- Sb₄AlNAs₄ (I4̄, no. 82), -0.5% uniaxial strain along [110]: PET-OMAD-S (machine-learned potential) (remark: doubtful: the cells may differ in a second way, such as a distortion that only some of them made, so their differences needn't come from the stated change; without LO-TO splitting) ω_max(Γ) 379 cm^-1
- NbCsRb₂Se₄ (I4̄2m, no. 121): PBEsol calculated min. direct gap 2.070 eV
- La2Ir3Ge5 (Ibam): r2SCAN formation energy -0.83 eV atom⁻¹
- Zn₂BaSb₂(010) (Pnma, no. 62): r²SCAN+rVV10 specific surface energy 0.65 J/m²
- IrGaSr₂O₆ (P2₁/c, no. 14): r2SCAN average Bader charge of Sr 1.63 e, average Bader charge of Ga 2.06 e, average Bader charge of Ir 2.02 e, average Bader charge of O -1.22 e
- Na₄F₃ (R3̄m, no. 166): r2SCAN elongation of the equilibrium morphology 1.07, Wulff shape flatness 1, weighted surface energy of the Wulff shape 0.28 J/m², formation energy at a particle size of 5 nm -2.442 eV atom⁻¹, particle sphericity from the Wulff construction 0.826
- ZrLi₄S₄ (I4̄2m, no. 121): PBEsol mean atomic volume 21.4 Å³/atom
- Ga₄IrZr (Cmcm, no. 63), Ir-193 Moessbauer spectrometry: r2SCAN isomeric shift of iridium referred to Ir metal 0.30 mm/s
- SbPS (P1, no. 1): r²SCAN and r²SCAN+rVV10 (remark: signs depend on the cell's orientation) electro-optical coefficient r42 0.37 pm/V, electro-optical coefficient r12 -0.31 pm/V, electro-optical coefficient r32 0.18 pm/V, electro-optical coefficient r61 -0.18 pm/V, electro-optical coefficient r23 -0.16 pm/V, electro-optical coefficient r51 -0.07 pm/V
- AlTi₃C (Pm3̄m, no. 221), Al 2p level, reference: aluminium, in space group 225: r2SCAN binding energy relative to the Fermi level 72.03 eV, chemical shift of the core level -0.67 eV, ΔBE (initial-state contribution) -0.91 eV, final-state screening contribution to the chemical shift 0.25 eV
- TiFr₄Se₄ (I4̄2m, no. 121): r²SCAN+rVV10 average Bader volume of Fr 45.6 Å3, average Bader volume of Ti 10.7 Å3, average Bader volume of Se 45.6 Å3
- MgAs₂O₄ (P4₂/mbc, no. 135): r2SCAN first-neighbor distance r(As–O) 1.72 Å, first-neighbor distance r(Mg–O) 2.01 Å
- 3R-InAgO₂: r2SCAN average Bader volume of Ag 21.3 Å3, average Bader volume of In 11.7 Å3, average Bader volume of O 13.0 Å3
- HfBaF₆ (Cmme, no. 67): r2SCAN r²SCAN energy gap without spin-orbit interaction 8.05 eV
- AlPt₂ (Pnma, no. 62): HSE06 formation energy -1.04 eV atom⁻¹ [measured: AlPt2 (Pmma): formation enthalpy -264 kJ/mol (quoted from the de Boer 1988 and Pretorius 1991 compilations)]
- SrNi4In (F-43m): r2SCAN elastic stiffness C11 159 GPa, elastic stiffness C12 90.4 GPa, elastic stiffness C44 46.3 GPa
- Mo₃V₄Nb (Pmmm, no. 47): r2SCAN first-neighbor distance r(V–Mo) 2.61 Å, first-neighbor distance r(Nb–V) 2.66 Å
- BP₃N₆ (P2₁/c, no. 14): r2SCAN electron effective mass for density of states calculations 6.1 mₑ, effective density of states in the conduction band at 300 K 3.7e+20 cm⁻³, energy of the next conduction band above the lowest one 0.00 eV, hole effective mass mp* 2.8 mₑ, valence-band density-of-states effective mass 5.9 mₑ, effective density of states for holes at T = 300 K 3.6e+20 cm⁻³
- MoLaO₅ (P2₁/c, no. 14): r²SCAN shifted to the HSE06 gap optical absorption edge at 1 μm⁻¹ (direct transitions only) 3.89 eV, calculated onset–gap separation (E_onset − E_gap) 0.16 eV, optical absorption edge at 10 μm⁻¹ (direct transitions only) 5.59 eV, α_direct at λ = 589 nm 0.00 per μm, ideal solar cell efficiency for a 0.5 μm thick absorber with direct absorption only 0.1 %
- Ca₂Sn(001)/t-HfO₂(001) stack: r²SCAN+rVV10 interface separation energy 1.24 J/m², shortest nearest-neighbor distance across the interface 2.30 Å
- Al₂CaSr (Amm2, no. 38): r2SCAN (remark: metallic, and in good metals electrons carry most of the heat) bulk/shear modulus ratio 1.70, longitudinal acoustic velocity 4.90 km/s, transverse acoustic velocity 2.81 km/s, average elastic wave velocity vm 3.12 km/s, Debye temp. 295 K, κL,min 0.59 W/m·K
- hexagonal TbO₃H₃: r2SCAN averaged Tb self-IFC 244 N/m, averaged O self-IFC 375 N/m, averaged H self-IFC 285 N/m
- YCo2RhB2 (Cmmm): r2SCAN elastic stiffness C44 130 GPa, elastic stiffness C55 138 GPa, elastic stiffness C66 140 GPa
- NiCsI₃ (P6₃/mmc, no. 194): r²SCAN+U+rVV10 shifted to the HSE06 gap ordinary refractive index at 589 nm 2.20, index of refraction for c-polarized light (589 nm) 2.22